Formula & Space group & System & experiment & Method & Result \\
\hline
ZnPtC$_{4}$N$_{4}$ & P4$_{2}$/mcm & - & - & DFT (r2SCAN) & clamped-ion dielectric permittivity ε(∞) 2.68; frequency of the softest optical mode at the Brillouin-zone center 38 cm⁻¹; frequency of the highest optical mode at the Γ point (LO–TO splitting included) 2292 cm⁻¹ \\
BaSb2F12 & P-1 & - & - & HSE06+D3 & calculated direct gap E$_{g}$^dir 7.57 eV; ρ 4.63 g/cm3; energy above the convex hull of competing phases -50 meV per atom \\
OsLiO$_{2}$F$_{2}$ & P2$_{1}$2$_{1}$2 & - & - & DFT (r2SCAN) & average volume per atom 11 Å³/atom \\
CoCs$_{2}$P$_{2}$ & Cmcm & double counting: fixed, kelvin: 600 & - & PBEsol+DMFT at 600 K with a fixed double counting & magnetic-ion contribution to the states at the poorer edge of the DMFT gap (0 if there is no gap or a wide band sets it) 0.0 % \\
columbite TiO$_{2}$ & - & - & TiO2 (P42/mnm): volume = 10.38 Å³/atom (diffraction) & Buckingham (force field) & average volume per atom 10 Å³/atom \\
ordered In$_{0.5}$Ga$_{0.5}$N & I-42d & (110) surface plane, slab thickness = 3.4 Å & In0.5Ga0.5N (alloy, wurtzite, P63mc): band gap = 1.75 eV (film, 295 K, optical absorption) & PBE0@PBE & calculated band gap 3.1 eV \\
ordered CuIn$_{0.5}$Ga$_{0.5}$O$_{2}$ & R-3m & - & - & DFT (LDA) & formation energy per atom -1.4 eV atom⁻¹ \\
ThB2C & Pmma & - & - & DFT (r2SCAN) & minimum over directions of the r2SCAN phonon-limited resistivity ρ at 300 K 12.64 μΩ·cm; ρ$_{max}$/ρ$_{min}$ over crystal directions in r2SCAN 1.65; r2SCAN electron-phonon resistivity at 77 K in the Ziman approximation 1.24 μΩ·cm; phonon-limited temperature coefficient of resistivity α (r2SCAN, 300 K) 0.493 % per K; Drude mean free time of electrons at 300 K from the r2SCAN functional 21.6 fs; plasma energy ħω_p (r2SCAN) 3.75 eV \\
WO$_{3}$ & P4/mmm & neutral O vacancy (site 2 of 2), 32-atom supercell at -0.5% (001) epitaxial strain & - & DFT (PBEsol) & mean outward relaxation of the nearest neighbours around the defect 0.156 Å; maximum host-atom displacement 0.169 Å \\
γ-TiAl & P4/mmm & -1% uniaxial strain along [110] & - & RPBE & average volume per atom 17 Å³/atom \\
BaTl$_{2}$Cl$_{4}$ & I-42d & - & - & r²SCAN+rVV10 & average volume per atom 29 Å³/atom \\
Th$_{2}$TlTe$_{6}$ & Immm & - & - & r²SCAN+rVV10, from the optical spectrum & plasma frequency ω$_{p}$ of the free electrons 3.67 eV \\
MoTiN$_{2}$ & P-6m2 & - & - & DFT (r2SCAN) & intrinsic resistivity at 300 K 95 μΩ·cm \\
InPt$_{2}$Ca$_{2}$ & P4/mbm & - & - & PET-OMAD, Reuss's bound at 300 K (on a structure that the potential relaxed and DFT didn't) & K$_{R}$ (300 K, MLIP) 57 GPa \\
cubic SrF2 & Fm-3m & - & - & DFT (r2SCAN) & electron effective mass 0.52 m0 \\
alpha-SrSi$_{2}$ & - & - & SrSi2 (I41/amd): formation enthalpy = -120.9 kJ/mol (298 K, Knudsen effusion mass spectrometry and weight loss) & the RPA on formation and cohesion (on PBEsol's orbitals) & ACFDT-RPA formation energy -0.37 eV atom⁻¹; cohesive energy in the random-phase approximation 3.77 eV atom⁻¹ \\
ZrZnGaAl & I4/mmm & - & - & DFT (r2SCAN) & formation energy per atom -0.5 eV atom⁻¹ \\
NiCo$_{3}$Mn$_{2}$Ge$_{2}$ & P-4m2 & transition: Curie & - & PBE force theorem & Curie-Weiss temperature Θ$_{CW}$ from force-theorem exchange parameters 879 K; magnon bandwidth W (force theorem) 542 meV; coefficient D of the long-wavelength magnon dispersion ħω ≈ Dq² from the force theorem 475 meV Å² \\
VCdAgO$_{4}$ & Cc & - & VCdAgO4 (Pnma): volume = 13.29 Å³/atom (diffraction) & DFT (r2SCAN) & average volume per atom 14 Å³/atom \\
ScPS & Cmcm & - & - & DFT (r2SCAN) & average volume per atom 19 Å³/atom \\
Th$_{2}$Cs$_{2}$O$_{5}$ & C2/m & - & - & r²SCAN+rVV10 & ρ 6.89 g/cm3; cohesive energy 6.30 eV atom⁻¹ \\
AlYN$_{2}$ & P3m1 & - & - & DFT (PBEsol) & harmonic mean of the directional hole effective masses 1.895 m0; Hill shear modulus 42.51 GPa; VRH Young's modulus 115.7 GPa; elastic constant C$_{11}$ 200.0 GPa; elastic constant C$_{12}$ 92.72 GPa \\
LiCuCoF6 & Cmmm & - & - & r²SCAN+U & ρ 4.06 g/cm3; energy above the convex hull of competing phases 22 meV per atom \\
BaZnAlI7 & P1 & - & - & r²SCAN+rVV10 & average volume per atom 43 Å³/atom \\
LaCF & C2/m & - & - & PBEsol, harmonic & lowest Γ-point optical phonon frequency (PBEsol, negative if imaginary) 86 cm⁻¹; PBEsol wavenumber of the highest mode at q = 0 with no LO-TO correction 1463 cm⁻¹; lowest phonon frequency at cell-doubling q-points (PBEsol, negative if imaginary) 49 cm⁻¹; most negative imaginary-mode wavenumber calculated with the PBEsol functional (0 if none) 0 cm⁻¹; highest phonon frequency calculated with PBEsol 1463 cm⁻¹; average phonon frequency (PBEsol) 299 cm⁻¹ \\
TiLaCsO$_{4}$ & P2$_{1}$/m & - & - & hybrid DFT (HSE06) & calculated direct gap E$_{g}$^dir 5.53 eV; ρ 4.13 g/cm3; energy above the convex hull of competing phases 60 meV per atom \\
TaCuCs$_{2}$Se$_{4}$ & Fddd & - & - & r²SCAN+rVV10 & formation energy per atom -1.2 eV atom⁻¹ \\
Na$_{3}$SeF & Pm-3m & - & - & r²SCAN+rVV10 & ρ 3.14 g/cm3; energy above the convex hull of competing phases 8 meV per atom; cohesive energy 3.33 eV atom⁻¹ \\
NbAgO$_{3}$ & R3c & - & NbAgO3 (phase not stated): band gap = 2.9 eV & hybrid DFT (HSE06) & calculated band gap 3.5 eV \\
Mo$_{3}$Sc$_{2}$Ge$_{4}$ & Pnma & - & - & DFT (r2SCAN) & energy width of the hyperbolic regime 0.00 eV; C* (CIE L*C*h) 1; lightness L* 77; CIE a* 0.00; CIE b* 1; lowest plasma energy E$_{p}$ over electric-field directions 0.95 eV \\
Pd$_{5}$Sr & P6/mmm & fixed SrAg$_{5}$ cell & - & DFT (LDA) & average DOS within approximately ±0.2 eV of the Fermi level 1.066 states/eV per atom \\
TiCu & P-6m2 & - & - & DFT (PBEsol) & frequency of the lowest Γ-point optical mode (negative values denote imaginary frequencies) 122.5 cm⁻¹ \\